Computed values

Sr2Ni4Sb3As in P-4m2 by DFT (r2SCAN) → V/N 20 A^3/atom
Zr2Zn2In in Cmmm by DFT (r2SCAN) → electric field gradient Vzz at Zr -7.96 ×10²¹ V/m², asymmetry parameter of the electric field gradient at Zr 0.37, size of the Zr NMR quadrupolar coupling CQ 33.9 MHz, highest nuclear quadrupole resonance frequency of zirconium 9.91 MHz, electric field gradient Vzz at Zn 2.97 ×10²¹ V/m², asymmetry parameter of the electric field gradient at Zn 0.93
ZnAl2SiO6 in C2/c by DFT (r2SCAN) → elastic stiffness C44 13.1 GPa, elastic stiffness C55 43.5 GPa, elastic stiffness C66 50.5 GPa, elastic stiffness C15 -8.2 GPa, elastic stiffness C25 3.7 GPa, elastic stiffness C35 -11.7 GPa
AcMg2In(311) slab in Fm-3m by DFT-PBEsol → electron work function 3.2 eV
Fe2S3 in C2/m by DFT (LDA) (remark: doubtful: it includes the strain energy of another functional's geometry) → formation energy from the elements -0.5 eV/atom
Ni2CuAl in Pmmm by DFT (r2SCAN) → density of states N(E) averaged over approximately EF ± 0.2 eV 0.336 states/eV per atom, average vF 5.519 10⁵ m/s, unscreened plasma energy averaged over polarisation directions 5.474 eV, orientation-averaged ρλ product 10.77 10⁻¹⁶ Ω m²
Mg5MnRh6 in Cmmm by DFT (r2SCAN) → ħω_p 4.18 eV, r.m.s. Fermi speed 4.56 ×10⁵ m/s, electrical resistivity times electron MFP 14.1 ×10⁻¹⁶ Ω m², ħω_p,min 4.14 eV, largest principal plasma frequency 4.26 eV, ρλ product along the best axis 13.6 ×10⁻¹⁶ Ω m²
Pd12Ga3Al in P4/mmm by DFT (r2SCAN) → density of electronic states at εF 0.79 per eV per atom
BaSrCa2Zn in P4/mmm by DFT (r2SCAN) → electric field gradient Vzz at Sr -7.84 ×10²¹ V/m², asymmetry parameter of the electric field gradient at Sr 0.00, size of the Sr NMR quadrupolar coupling CQ 57.8 MHz, highest nuclear quadrupole resonance frequency of strontium 9.64 MHz, electric field gradient Vzz at Ca -3.65 ×10²¹ V/m²
δ-Pd2Al3 by DFT (r2SCAN) → formation energy from the elements -0.8 eV/atom
Co2NiGa8 in Cmmm by DFT (r2SCAN) → orbital-resolved DOS at EF for Co 3d (eV⁻¹ per Co atom) 0.87, orbital-resolved DOS at EF for Ni 3d (eV⁻¹ per Ni atom) 0.59, orbital-resolved DOS at EF for Ga 4s (eV⁻¹ per Ga atom) 0.050, orbital-resolved DOS at EF for Ga 4p (eV⁻¹ per Ga atom) 0.31
SiB20P20 in I4_1md by DFT (r2SCAN) → volumetric mass density 2.96 g/cm³, E_compound − E_competing phases 15 meV atom⁻¹, atomization energy per atom 5.24 eV/atom
Ca8As5At in I-4 by r²SCAN+rVV10 → nearest-neighbour Ca–As distance 2.89 Å, nearest-neighbour Ca–At distance 3.22 Å
orthorhombic Nb2B3 (111) contact to cubic BaF2 (111), coincidence cell 2 by r²SCAN+rVV10 with HSE06 band edges (remark: this method failed a lab check: a barrier's change between two metals on one substrate) → electron barrier height 2.34 eV, hole barrier height 6.50 eV
Sr3BCNCl2 in Pnma by DFT (r2SCAN) → elastic stiffness C11 70.7 GPa, elastic stiffness C12 25.5 GPa, elastic stiffness C13 34.4 GPa, elastic stiffness C22 95.5 GPa, elastic stiffness C23 28.6 GPa, elastic stiffness C33 108 GPa
Ca5Au2In in I4/mcm by DFT (r2SCAN) → formation energy from the elements -0.7 eV/atom
Y3IrAg2In3 in P-62m by DFT (r2SCAN) → ⟨ε2^inter⟩ (800–2500 nm) 30
K2Ca3Cl8 in C2/m by r²SCAN+rVV10 → electric field gradient Vzz at K -0.87 ×10²¹ V/m², asymmetry parameter of the electric field gradient at K 0.02, size of the K NMR quadrupolar coupling CQ 1.27 MHz, highest nuclear quadrupole resonance frequency of potassium 0.637 MHz
La4Ru in I4_1/amd by DFT (r2SCAN) → size of the Ru NMR quadrupolar coupling CQ 237 MHz, highest nuclear quadrupole resonance frequency of ruthenium 71.0 MHz
SrCaYRuO6 in P21, (001) surface by DFT (r2SCAN) → specific surface energy 1.2 J/m²
GaAlSb2 in P-4m2 by r²SCAN+rVV10 and r²SCAN (remark: signs depend on the cell's orientation) → piezoelectric charge coefficient d15 3.6 pC/N, piezoelectric charge coefficient d31 1.7 pC/N
LiNbO3-type lithium tantalate, temp. 300 K by DFT (r2SCAN) → phonon frequency below which 50% of the heat is carried 80 1/cm, phonon frequency below which 90% of the heat is carried 162 1/cm
Ge9Si7 in Cm, neutral Si vacancy (V_Si) (site 1 of 7), Si-rich case, periodic cell with 48 atoms by PET-MAD-S 1.6 (machine-learned potential) → formation energy 2.9 eV
zinc ultraphosphate(010) slab in P-1, terminated by half a layer of O, with O, half a layer of O and P2O2 beneath, from the bulk band edges by hybrid DFT (HSE06) → surface EA 4.0 eV
KPuSe4 in P4/nbm by r²SCAN+rVV10 → energy separation to the next valence band of the same spin 0.00 eV
LiPtH2F8 in P-1 by r²SCAN+rVV10 → platinum 5d occupation number per atom 7.0, centroid of the occupied Pt 5d PDOS (E_VBM = 0) -4.35 eV, hydrogen 1s occupation number per atom 0.3, centroid of the occupied H 1s PDOS (E_VBM = 0) -6.48 eV, fluorine 2p occupation number per atom 5.5, centroid of the occupied F 2p PDOS (E_VBM = 0) -3.18 eV
Mn2O3 in R-3 by r²SCAN+U → computed minimum direct energy gap 0.18 eV [measured: Mn2O3 (ζ, perovskite, P-1): band gap = 0.45 eV (direct)]
barium calcium carbonate in P2_1/m by DFT (r2SCAN) → V/N 13 A^3/atom [measured: volume = 13.32 Å³/atom (diffraction)]
CoAl (110) deposited on rock salt-structured TiN (110) by r²SCAN+rVV10 → reversible work per unit area to separate the interface into two free surfaces 2.97 J/m², adhesion work (no more than twice the surface energy of the metal) 2.97 J/m², angle of contact 83.5 deg, equilibrium interface separation deq 1.94 Å
MoSn2S5Se in P3m1 by hybrid DFT (HSE06) → computed energy band gap 0.0 eV
Sr4In2Ga in R-3m, (10-11) surface, 4.8 Å film by PET-MAD-S 1.6 (machine-learned potential) → specific surface energy 0.6 J/m²
EuHg3 in P6_3/mmc by DFT (r2SCAN) → volume-normalized absorption cross section of a small nanosphere in water (400–700 nm) 24 μm²/μm³, volume-normalized absorption cross section of a small nanosphere in water (700–1350 nm) 4.7 μm²/μm³